Q: What does PET-MAD, harmonic, at constant volume, on a structure that the potential relaxed and DFT didn't give for LaAl₃Te₆ (space group C2/c)?
A: The harmonic heat capacity at 298 K by a learned potential is 235 J/(mol K).

Q: What does PBEsol give for Al₂GaN₃ (space group P3̄m1)?
A: The standard entropy at 298.15 K is 80.22 J/(mol K).

Q: What does r²SCAN+rVV10 give for ordered Mg₀.₂₅Hg₀.₇₅Te (space group I4̄2m)?
A: The molar heat capacity at constant volume at 50 K is 27.8 J/(mol K), the molar heat capacity at constant volume at 100 K is 40.2 J/(mol K), the molar heat capacity at constant volume at 200 K is 46.8 J/(mol K), the molar heat capacity at constant volume at 298 K is 48.4 J/(mol K), the molar heat capacity at constant volume at 600 K is 49.6 J/(mol K) and the molar heat capacity at constant volume at 1000 K is 49.8 J/(mol K).

When TiO2 (I41/amd) is measured, the standard entropy is 49.92 J/(mol K) (anatase, 298 K).
Q: What does r2SCAN give for anatase TiO₂ (space group I4₁/amd)?
A: The S_vib(50 K) is 1.8 J/(mol K), the S_vib(100 K) is 9.9 J/(mol K), the S_vib(200 K) is 31.2 J/(mol K), the S_vib(298 K) is 50.7 J/(mol K), the S_vib(600 K) is 94.8 J/(mol K) and the S_vib(1000 K) is 130.8 J/(mol K).

Q: What does r2SCAN give for BaAl₂Sb₂O₇ (space group R32)?
A: The S_vib(50 K) is 35 J/(mol K), the S_vib(100 K) is 92 J/(mol K), the S_vib(200 K) is 192 J/(mol K), the S_vib(298 K) is 271 J/(mol K), the S_vib(600 K) is 446 J/(mol K) and the S_vib(1000 K) is 590 J/(mol K).

Q: What does r2SCAN give for Ti6CuAl5 (space group Cmmm)?
A: The hull distance is 12 meV/atom, the cohesive energy (E_coh) is 4.56 eV atom⁻¹, the DOS at EF is 0.38 per eV per atom, the bare Sommerfeld coefficient is 10.8 mJ/(mol K²) and the calculated density is 4.22 g cm⁻³.

Q: What does r2SCAN give for RhAl₇ (space group Fm3̄m)?
A: The hull distance is 104 meV/atom, the cohesive energy (E_coh) is 4.07 eV atom⁻¹, the DOS at EF is 0.38 per eV per atom, the bare Sommerfeld coefficient is 7.12 mJ/(mol K²) and the calculated density is 4.02 g cm⁻³.

Task: estimate the r2SCAN result for Mo₂CoB₂ (space group Immm).
Answer: S_vib(50 K) 2.0 J/(mol K), S_vib(100 K) 16.5 J/(mol K), S_vib(200 K) 55.5 J/(mol K), S_vib(298 K) 90.0 J/(mol K), S_vib(600 K) 165.5 J/(mol K) and S_vib(1000 K) 226.0 J/(mol K)

Task: estimate the r2SCAN result for Hf6CoP2 (space group P-62m).
Answer: hull distance 49 meV/atom, cohesive energy (E_coh) 6.31 eV atom⁻¹, DOS at EF 0.57 per eV per atom, bare Sommerfeld coefficient 12.15 mJ/(mol K²), calculated density 12.34 g cm⁻³ and DFT+SOC formation energy -0.795 eV atom⁻¹

Task: estimate the r2SCAN result for Sc₃Zr₂TaN₆ (space group C2/m).
Answer: hull distance 62 meV/atom, cohesive energy (E_coh) 6.98 eV atom⁻¹, DOS at EF 0.27 per eV per atom, bare Sommerfeld coefficient 7.7 mJ/(mol K²), calculated density 7.07 g cm⁻³ and DFT+SOC formation energy -1.963 eV atom⁻¹

Task: estimate the PBEsol+DMFT result for TiNbAu (space group P4/nmm).
Answer: Sommerfeld coefficient 7.527 mJ/(mol K²)

Task: estimate the r2SCAN result for KAsO₂ (space group Pbcm).
Answer: molar heat capacity at constant volume at 50 K 24.0 J/(mol K), molar heat capacity at constant volume at 100 K 48.4 J/(mol K), molar heat capacity at constant volume at 200 K 70.8 J/(mol K), molar heat capacity at constant volume at 298 K 81.6 J/(mol K), molar heat capacity at constant volume at 600 K 94.0 J/(mol K) and molar heat capacity at constant volume at 1000 K 97.6 J/(mol K)

Task: estimate the r2SCAN result for HfZr₂Pt₄Sb₄ (space group I4̄2m).
Answer: S_vib(50 K) 46 J/(mol K), S_vib(100 K) 148 J/(mol K), S_vib(200 K) 306 J/(mol K), S_vib(298 K) 408 J/(mol K), S_vib(600 K) 596 J/(mol K) and S_vib(1000 K) 735 J/(mol K)

Task: estimate the r²SCAN+rVV10 result for amorphous Sb27As22Sn15Te36 (remark: a learned potential made the glass).
Answer: phonon entropy Sph (T = 300 K) 5.75 k_B per atom and zero-point energy per atom 19.0 meV/atom

Q: What does r2SCAN give for Ta₄AuZnC₂ (space group P6̄m2)?
A: The hull distance is 114 meV/atom, the cohesive energy (E_coh) is 6.96 eV atom⁻¹, the DOS at EF is 0.47 per eV per atom, the bare Sommerfeld coefficient is 8.80 mJ/(mol K²), the calculated density is 14.49 g cm⁻³ and the DFT+SOC formation energy is -0.480 eV atom⁻¹.

Task: estimate the PBEsol+DMFT result for CoTe (space group P4/nmm).
Answer: Sommerfeld coefficient 6.772 mJ/(mol K²)

Task: estimate the HSE06, harmonic, at constant volume result for Ba₄SrFeOs₂O₁₂ (space group P4) (element: Sr).
Answer: harmonic vibrational specific heat Cv at T = 298 K calculated with HSE06 412 J/(mol K)

Q: What does r2SCAN give for Hf6Pt7Al16 (space group Fm-3m)?
A: The average atomic volume at 300 K is 16.22 Å³/atom, the density ρ at T = 300 K is 10.13 g cm⁻³, the bulk modulus without zero-point or thermal effects is 160 GPa, the 0 K bulk modulus is 157 GPa, the 300 K bulk modulus is 154 GPa and the Cp at 300 K is 667 J/(mol K).

Q: What does a learned potential, harmonic, at constant volume, without any electrons' part, on a structure that the potential relaxed and DFT didn't give for Pb₂WO₅ (space group C2/m)?
A: The harmonic heat capacity at 298 K by a learned potential is 161.6 J/(mol K).

Q: What does PBEsol+DMFT give for Fe₃Al₂Si (space group P6₃/mmc)?
A: The Sommerfeld coefficient is 98.04 mJ/(mol K²).

Task: estimate the r2SCAN result for La₂Ni₁₅Al₂ (space group R3̄m).
Answer: hull distance 79 meV/atom, cohesive energy (E_coh) 4.71 eV atom⁻¹, DOS at EF 0.85 per eV per atom, bare Sommerfeld coefficient 38.2 mJ/(mol K²) and calculated density 8.11 g cm⁻³

Q: What does PBEsol+DMFT give for HfVAl₆ (space group P4/mmm)?
A: The Sommerfeld coefficient is 6.960 mJ/(mol K²).

Task: estimate the PET-MAD, harmonic, at constant volume, on a structure that the potential relaxed and DFT didn't result for Sr₂Ge₂Si (space group P4₂/mcm).
Answer: harmonic heat capacity at 298 K by a learned potential 118.5 J/(mol K)

Q: What does a learned potential, harmonic, at constant volume, without any electrons' part, on a structure that the potential relaxed and DFT didn't give for Ca₂SnO₄ (space group Pbam)?
A: The harmonic heat capacity at 298 K by a learned potential is 136.5 J/(mol K).

Task: estimate the r2SCAN result for Lu2RuB6 (space group Pbam).
Answer: hull distance 0.0 meV/atom, cohesive energy (E_coh) 6.58 eV atom⁻¹, DOS at EF 0.09 per eV per atom, bare Sommerfeld coefficient 1.89 mJ/(mol K²) and calculated density 9.38 g cm⁻³

Q: What does r2SCAN give for ZrAg2Zn3 (space group P4/mmm)?
A: The hull distance is 79 meV/atom, the cohesive energy (E_coh) is 2.78 eV atom⁻¹, the DOS at EF is 0.39 per eV per atom, the bare Sommerfeld coefficient is 5.52 mJ/(mol K²) and the calculated density is 8.47 g cm⁻³.

Task: estimate the r2SCAN result for Mg₃Pd₂CuIn₃ (space group P6̄2m).
Answer: hull distance 20 meV/atom, cohesive energy (E_coh) 3.11 eV atom⁻¹, DOS at EF 0.33 per eV per atom, bare Sommerfeld coefficient 6.93 mJ/(mol K²) and calculated density 7.01 g cm⁻³

Task: estimate the r2SCAN result for Sc₂Ni₃IrSn₄ (space group P4̄m2).
Answer: hull distance 221 meV/atom, cohesive energy (E_coh) 4.55 eV atom⁻¹, DOS at EF 0.50 per eV per atom, bare Sommerfeld coefficient 11.8 mJ/(mol K²), calculated density 8.29 g cm⁻³ and DFT+SOC formation energy -0.331 eV atom⁻¹

Task: estimate the PBEsol+DMFT result for CoNb (space group P4/mmm).
Answer: Sommerfeld coefficient 6.114 mJ/(mol K²)

Experiment gives ScN (Fm-3m) a linear thermal expansion coefficient of 8.4 10⁻⁶/K (face-centred cubic, 293 to 1343 K), a bulk modulus of 221 GPa (powder, synchrotron XRD in a diamond anvil cell to 53.9 GPa) and a heat capacity of 37.1 J/(mol K) (298.15 K).
Task: estimate the first-order quasi-harmonic phonons in HSE06 (with r²SCAN's k-mesh correction) result for rock-salt ScN (space group Fm-3m).
Answer: αL (directional avg., 300 K, HSE06) 7.8 ppm/K, linear expansion coefficient α averaged over 300–1000 K with the HSE06 hybrid functional 9.2 ppm/K, HSE06 Grüneisen parameter γ at 300 K 1.81, HSE06 thermal pressure coefficient at 300 K 4.94 MPa/K, Reuss bulk modulus BR at 300 K (HSE06) 208.9 GPa and Cp(300 K) from HSE06 38.0 J/(mol K)

Q: What does r2SCAN give for V₃Al₂ (space group C2/c)?
A: The cohesive energy (E_coh) is 4.43 eV atom⁻¹, the DOS at EF is 0.78 per eV per atom, the bare Sommerfeld coefficient is 9.15 mJ/(mol K²) and the calculated density is 4.92 g cm⁻³.

Q: What does r2SCAN give for Ca2Au3Ga (space group Cm)?
A: The hull distance is 2 meV/atom, the cohesive energy (E_coh) is 3.65 eV atom⁻¹, the DOS at EF is 0.52 per eV per atom, the bare Sommerfeld coefficient is 7.32 mJ/(mol K²), the calculated density is 9.41 g cm⁻³ and the DFT+SOC formation energy is -0.778 eV atom⁻¹.